We ran r2SCAN+rVV10 on UOAt in P4/nmm, No. 129 and found that its calculated E_g^dir is 0.73 eV and its calculated energy gap including spin-orbit interaction is 0.51 eV.
When Ba2CeGeO6 in Fm-3m is calculated with hybrid DFT (HSE06), the calculated energy gap is 3.9 eV.
When HgB2C8N8 in P-3m1 is calculated with rVV10, the cell volume per atom is 17 Å3/atom.
When InAuMg2S4 in I-42m, No. 121 is calculated with DFT (r2SCAN), the ΔE_hull is 90 meV atom⁻¹, the cohesive energy per atom is 3.65 eV atom⁻¹, the mass per unit volume is 4.34 g/cc and the SOC-corrected formation energy is -1.012 eV atom⁻¹.
We ran r2SCAN+U on WLuO4 in P2/c, No. 13 and found that its effective mass of electrons is 3.80 m_e.
We ran DFT (r2SCAN) on HfRh4Zn2In in P4/mmm and found that its N_5d(E_F) of Hf in states/(eV·Hf atom) is 0.18, its N_4d(E_F) of Rh in states/(eV·Rh atom) is 0.21, its N_3d(E_F) of Zn in states/(eV·Zn atom) is 0.005, its N_5s(E_F) of In in states/(eV·In atom) is 0.008 and its N_5p(E_F) of In in states/(eV·In atom) is 0.14.
When Ga4Cu4Hf3 in Immm, No. 71 is calculated with DFT (r2SCAN), the bare plasma frequency ω_pl is 3.51 eV, the Fermi-surface rms average of v_F is 4.99 ×10⁵ m/s, the product of resistivity and mean free path is 21.2 ×10⁻¹⁶ Ω m², the minimum plasma frequency is 3.21 eV, the maximum plasma frequency is 4.02 eV and the resistivity–mean free path product along the best axis is 17.9 ×10⁻¹⁶ Ω m².
When Ti3AsSe3 in P6_3/m, No. 176 is calculated with DFT (r2SCAN), the saturation magnetisation μ_0M_s is 0.068 T and the spin polarization at the Fermi level is -21 %.
When InNi2Sc in Pmma, No. 51 is calculated with DFT (r2SCAN), the NN Ni–Ni separation is 2.43 angstrom, the minimum scandium–nickel bond distance d_min is 2.50 angstrom and the minimum nickel–indium bond distance d_min is 2.59 angstrom.
When Ta5Ir4Pd in P4/mmm is calculated with revTPSS (remark: doubtful: it includes the strain energy of another functional's geometry), the ΔE_f is -0.5 eV atom⁻¹.
We ran DFT (r2SCAN) on Pd7Fe in I4/mmm, No. 139 and found that its bulk modulus is 185 GPa.
We ran DFT (r2SCAN) on 1:2 ordered perovskite barium magnesium tantalum oxide and found that its cell volume per atom is 14 Å3/atom. In experiments on it, the volume is 13.65 Å³/atom (diffraction).
When Rh3ZrB in Pm-3m, No. 221 is calculated with DFT (r2SCAN), the vibrational Helmholtz free energy at 50 K is 43 meV atom⁻¹, the vibrational Helmholtz free energy at 100 K is 40 meV atom⁻¹, the vibrational Helmholtz free energy at 200 K is 23 meV atom⁻¹, the vibrational Helmholtz free energy at 298 K is -4 meV atom⁻¹, the vibrational Helmholtz free energy at 600 K is -127 meV atom⁻¹ and the vibrational Helmholtz free energy at 1000 K is -348 meV atom⁻¹.
We ran DFT (PBEsol) on a PdIrLa2(010) slab in Amm2, No. 38 (film thickness 3.9 Å) and found that its work function is 2.4 eV.
When manganese gallium nitride in Pm-3m, No. 221 is calculated with DFT (r2SCAN), the largest local moment is 3.14 μ_B, the saturation magnetisation μ_0M_s is 0.64 T, the Fermi-level spin polarization magnitude is 14 % and the energy advantage of parallel spin alignment over the best alternative arrangement is -108 meV per magnetic atom. As measured, it has an ordered moment of 2.34 μB (cubic, for Mn, 4.2 K).
When MgSr2BaO in P4/mmm, No. 123 is calculated with r2SCAN+rVV10, the reflectivity (450 nm) is 39 %, the reflectivity (550 nm) is 34 %, the reflectivity (633 nm) is 37 % and the reflectivity (650 nm) is 39 %.
We ran DFT (r2SCAN) on half-Heusler MnCoTe and found that its ε_2^inter(3 eV) is 18 and its ε_2^inter(5 eV) is 7.9.
When PdSi4P4 in P1, No. 1 is calculated with DFT (r2SCAN), the B/G ratio is 1.63, the v_l is 7.07 km s⁻¹, the speed of sound (transverse waves) is 4.11 km s⁻¹, the average speed of sound is 4.56 km s⁻¹, the Debye temperature (Θ_D) is 518 K and the κ_ph,min is 1.2 W/(m·K).
When PtNiTe3 in R-3m, No. 166 is calculated with r2SCAN+rVV10, the average partial charge on nickel by Bader partitioning is 0.02 e, the average partial charge on platinum by Bader partitioning is -0.45 e and the average partial charge on tellurium by Bader partitioning is 0.14 e.
We ran DFT (PBEsol) on MnYC2 in Amm2, No. 38 and found that its largest local moment is 1.36 μ_B, its saturation magnetisation μ_0M_s is 0.00 T, its Fermi-level spin polarization magnitude is 0.00 % and its energy advantage of parallel spin alignment over the best alternative arrangement is -49 meV per magnetic atom.
When FeCoB2 in Amm2 (+2% biaxial strain in the (100) plane) is calculated with DFT (PBEsol) (remark: doubtful), the strain energy per atom is 6.764 meV atom⁻¹.
We ran rev-vdW-DF2 on C2ONCl in P-1, No. 2 and found that its ΔE_f is -0.1 eV atom⁻¹.
When PuSb4O12 in Im-3, No. 204 is calculated with hybrid DFT (HSE06), the calculated energy gap is 3.4 eV.
We ran r2SCAN with HSE06 band edges on Ag vacancy in Ag2ZnGeSe4 in I-4 (site 2c at 0 0.5 0.25) and found that its (-/0) charge transition level above the VBM is 0.04 eV and its (-/0) charge transition level below the CBM is 1.21 eV.